{"compound": "α-BiB3O6", "space_group": "C2", "method": "HSE06", "B (HSE06) [GPa]": 53, "shear modulus (HSE06) [GPa]": 29, "Young's modulus calculated with HSE06 [GPa]": 73, "measured": "bulk modulus 38 GPa (high-pressure powder XRD)"}
{"compound": "VZnCuO4", "space_group": "R3", "method": "HSE06", "B (HSE06) [GPa]": 94, "shear modulus (HSE06) [GPa]": 21, "Young's modulus calculated with HSE06 [GPa]": 60}
{"compound": "W11O4N16", "space_group": "Cm", "method": "HSE06", "B (HSE06) [GPa]": 272, "shear modulus (HSE06) [GPa]": 187, "Young's modulus calculated with HSE06 [GPa]": 456, "acoustic impedance [MRayl]": 79.3}
{"compound": "Cr3Si4O12", "space_group": "P-1", "method": "HSE06+D3", "B (HSE06) [GPa]": 63, "shear modulus (HSE06) [GPa]": 30, "Young's modulus calculated with HSE06 [GPa]": 77}